Computed values

r²SCAN predicts that yuanjiangite (AuSn) has a theoretical VBM–CBM gap of 0.00 eV. When AuSn (P63/mmc) is measured, the band gap is 0 eV (B8_1, a metal, no gap). HSE predicts that monoclinic Ba2Sn3S8 (C2/m) has a theoretical VBM–CBM gap of 1.95 eV. r2SCAN+rVV10 gives monoclinic C8H10BaN2O7(111) surface (C2/c) (terminated by 2 H (out of CH4O2), with O, a half-occupied layer of H, CH2O2 (out of CH4O2) and H beneath) a surface energy σ of 0.35 J/m2. r²SCAN predicts that Sc5Ru4Pb (P4/mmm) has a Pb 6p orbital occupancy per atom of 2.9 and an occupied Pb 6p band centre relative to E_F of -2.90 eV. r2SCAN with hybrid band edges predicts that GaN with an amorphous Al0.9Ta0.1O1.6 overlayer (remark: a learned potential made the glass) has a valence band offset (VBO, barrier for holes) of 1.542 eV. r2SCAN + spin-orbit coupling gives electrons in SmTaO4 (P2/c) a thermopower at 600 K for a doping level of 1e+18 cm⁻³ of -705 μV K⁻¹, a thermopower at 600 K for a doping level of 1e+19 cm⁻³ of -507 μV K⁻¹, a thermopower at 600 K for a doping level of 1e+20 cm⁻³ of -311 μV K⁻¹ and a thermopower at 600 K for a doping level of 1e+21 cm⁻³ of -133 μV K⁻¹. r²SCAN gives monoclinic Ag2CuF6 (P21/c) (remark: may be too low, without LO-TO splitting) a highest lattice vibrational frequency of 494 cm-1. MACE-MPA-0 (machine-learned potential) predicts that tetragonal BaAu2GaAl (P4/nmm) (remark: without LO-TO splitting) has a maximum zone-center phonon frequency (no LO-TO splitting) of 230 cm-1. HSE predicts that pyrite-type ruthenium ditelluride has a theoretical VBM–CBM gap of 0.74 eV. In experiments on it, the band gap is 0.39 eV (single crystal, optical absorption). r²SCAN gives LiMgVO4 (Cmcm) (at 300 K) a frequency below which phonons contribute 50% of κ_L in 100 nm grains of 121 cm-1 and a frequency below which phonons contribute 90% of κ_L in 100 nm grains of 272 cm-1. r²SCAN gives aluminum replacing silicon at the interface between NiSi(010) and Si(001) (1.69×10¹⁴/cm²) (remark: an idealized interface; this method failed its lab check) an energy with respect to the main interfacial site when replacing Si in the silicon interior of 1.54 eV, a relative energy (Si site in the 7th atomic layer of Si vs. main interface site) of 1.50 eV, an energy difference ΔE (substitutional site in the 3rd Si atomic plane minus main interfacial site) of 1.17 eV, an energy with respect to the main interfacial site when replacing Si in the first atomic layer of silicon of 0.40 eV, an energy difference ΔE (Si site in the 2nd NiSi atomic plane minus main interfacial site) of 0.05 eV and a relative energy ΔE at the substitutional Si site in the third atomic layer of NiSi (main interface site taken as zero) of 0.00 eV. r²SCAN predicts that Ce5Mg41 (I4/m) has a Ce 5d projected DOS at the Fermi level (states/eV per Ce atom) of 1.10 and a Ce 4f projected DOS at the Fermi level (states/eV per Ce atom) of 0.43. r2SCAN+U gives Cs2LiUCl6 (Fm-3m) an absolute value of the spin moment μ_S at the U site (SOC included) of 2.60 Bohr magnetons and a total spin moment (SOC included) of 2.90 μB per formula unit. r²SCAN predicts that triclinic EuMo6S8(001) surface (P-1) (terminated by a half-occupied layer of Eu, with S beneath) has an isotropic surface stress f (tensile positive) of -1.5 N/m. r2SCAN+U predicts that Cs2NpO2Cl4 (C2/m) has an absolute difference between majority- and minority-spin VBM energies of 0.04 eV and a CBM offset between the two spin channels of 0.55 eV. HSE06 + spin-orbit coupling predicts that holes in Rb2CdCl4 (I4/mmm) has a thermopower at 300 K for a doping level of 1e+18 cm⁻³ of 604 μV K⁻¹, a thermopower at 300 K for a doping level of 1e+19 cm⁻³ of 408 μV K⁻¹, a thermopower at 300 K for a doping level of 1e+20 cm⁻³ of 235 μV K⁻¹ and a thermopower at 300 K for a doping level of 1e+21 cm⁻³ of 138 μV K⁻¹. r2SCANh gives NaN3 (R-3m) a ΔH_f of -0.10 eV/atom. As measured, it has a formation enthalpy of 22 kJ/mol (298 K). r2SCAN+rVV10 gives Ba2Bi2O2Te3 (C2/m) (at 300 K) a frequency below which phonons contribute 50% of κ_L in 100 nm grains of 47 cm-1 and a frequency below which phonons contribute 90% of κ_L in 100 nm grains of 282 cm-1. r²SCAN gives tetragonal NiAgZn2 (P4/mmm) a width of the hyperbolic frequency range of 0.00 eV and a mean imaginary part of the interband dielectric function from 800 to 2500 nm of 12. r2SCAN+rVV10 gives 1L ZrS2 on a Re (10-10) electrode (remark: the sheet didn't stay whole) a W_ad (unrelaxed) of 2.91 J/m2, a monolayer–substrate separation of 1.60 Å, a work function Φ of the contact of 4.83 eV and a vacuum-level shift ΔE_vac upon sheet adsorption of 0.409 eV. LDA predicts that cubic HfZr3O (Pm-3m) has an average volume per atom of 17.5 Å3/atom. r²SCAN gives hexagonal La3Rh2CuIn3 (P-62m) a bulk modulus K of 82 GPa. GGA-PBEsol gives Ba2AuAs (R3m) a G_Hill of 13.04 GPa, a Young's modulus (Voigt–Reuss–Hill average) of 33.79 GPa, an E − E(Fm-3m) of 109.9 meV per atom, a Hill-averaged Poisson ratio of 0.296 and a speed of sound (longitudinal, polycrystalline) of 2.673 km/s. r2SCAN+rVV10 predicts that rhombohedral LaMn4Se8 (R-3m) has a Drude plasma frequency of 2.14 eV, an rms Fermi velocity ⟨v_F²⟩^(1/2) of 2.83 ×10⁵ m/s, an interconnect figure of merit ρλ of 33.5 ×10⁻¹⁶ Ω m², a lowest plasma frequency ω_p of 1.59 eV, a maximum plasma frequency of 2.37 eV and a product of bulk resistivity and mean free path (ρ_0λ) along the optimal axis of 28.3 ×10⁻¹⁶ Ω m². r2SCAN + spin-orbit coupling gives trigonal CaSiTeO6 (P312) a spin splitting of the valence band of 3 meV and a conduction-band spin splitting of 0.00 meV. HSE06+D3 predicts that CuSO4·5H2O (P-1) has a ΔH_f of -1.14 eV/atom. When it is measured, the formation enthalpy is -2279.7 kJ/mol for CuSO4(H2O)5. GGA-PBEsol predicts that a (110) film of V4WRu (thickness ≈ 8 Å, Rh substituted for the outermost Ru) (remark: doubtful: the cells may be in different spin or electronic states, so their differences needn't come from the stated change) has an E_vac − E_F of 4.76 eV. r2SCAN+rVV10 gives rhombohedral CsTlB2Cl8 (R-3) a convex hull distance ΔE_hull of 8 meV per atom, an E_coh per atom of 3.61 eV/atom, a crystallographic density D_x of 3.26 g/cc and a heat of formation with spin-orbit effects included of -1.412 eV/atom. GGA-PBEsol predicts that hexagonal Ti8VB18 (P6/mmm) has a modulus of rigidity of 267 GPa and a Young's modulus of 602 GPa. r²SCAN gives tetragonal Y2AgAu2 (P4/mbm) an Y 4d projected DOS at the Fermi level (states/eV per Y atom) of 1.09, an Ag 4d projected DOS at the Fermi level (states/eV per Ag atom) of 0.038 and an Au 5d projected DOS at the Fermi level (states/eV per Au atom) of 0.063. r2SCAN+rVV10 gives Ag substituting for Ge in MnCo2Ge (Fm-3m) (1 in 8) a DOS near E_F (about ±0.4 eV) of 0.492 states/eV per atom, a DOS spin polarization near E_F of 21.62 %, a net magnetic moment of the simulation cell (spin only) of 40.71 Bohr magnetons and a largest atomic spin magnetic moment of 3.294 Bohr magnetons. r2SCAN+rVV10 gives simple cubic bismuth (Pm-3m) an unscreened Drude plasma energy of 11.56 eV, a lowest bulk plasmon energy of 5.23 eV, a plasmonic quality factor −ε_1/ε_2 at 633 nm of 17, a fraction of incident sunlight absorbed by an opaque specimen of 2 %, a T_vis of a 10 nm film of 28 % and a mean imaginary part of the interband dielectric function from 800 to 2500 nm of 2.8.